DFT results

monoclinic TaMo3CN (Cm) was studied in PBEsol, where its volume per atom equals 12.3 Å^3/atom. Within r²SCAN+U+rVV10, Cs3KMn2Br9 (P-3m1) is found to have a volume per atom of 33.7 Å^3/atom. Within HSE06, hexagonal TiPdAl (P63/mmc) is found to have a volume per atom of 15.1 Å^3/atom. Within r2SCAN, monoclinic Cu2SO3 (P21/c) (+0.8% (010) biaxial strain) is found to have a volume per atom of 11.5 Å^3/atom. Within r2SCAN, tetragonal BaMgCuAs2 (I-4m2) is found to have a volume per atom of 23.1 Å^3/atom. Within r2SCAN, monoclinic Y2C2F (C2/c) is found to have a volume per atom of 16.0 Å^3/atom. Within PET-MAD-S 1.6 (machine-learned potential), cubic TaW2Cu (Fm-3m) is found to have a volume per atom of 15.4 Å^3/atom. Within LDA, monoclinic AuTlI4 (C2/m) (at a pressure of 0.5 GPa) is found to have a volume per atom of 35.1 Å^3/atom. orthorhombic HfAgZn2 (Cmcm) was studied in r2SCAN, where its volume per atom equals 16.7 Å^3/atom. Within r²SCAN+D3(BJ), trigonal TiSnPtS6 (P3m1) is found to have a volume per atom of 20.4 Å^3/atom. Within HSE06, monoclinic In2AlGaN3As (Cm) is found to have a volume per atom of 15.7 Å^3/atom. rhombohedral Cs2Rb2KCuSb2 (R-3m) (+2% (10-10) biaxial strain) was studied in HSE06, where its volume per atom equals 42.8 Å^3/atom. cubic MgRhPdZn (F-43m) was studied in HSE06, where its volume per atom equals 14.3 Å^3/atom. Within vdW-DF2, cubic Sr3MgO (Pm-3m) is found to have a volume per atom of 30.8 Å^3/atom. Within r²SCAN+rVV10, orthorhombic TbTiVN4 (Pna21) is found to have a volume per atom of 13.0 Å^3/atom. Within PET-OMat-S (machine-learned potential), tetragonal indium monotelluride (under uniaxial strain of +0.8% in the [001] direction) is found to have a volume per atom of 33.9 Å^3/atom. Measurements on unstrained InTe (Fm-3m) find a volume of 29.22 Å³/atom (diffraction).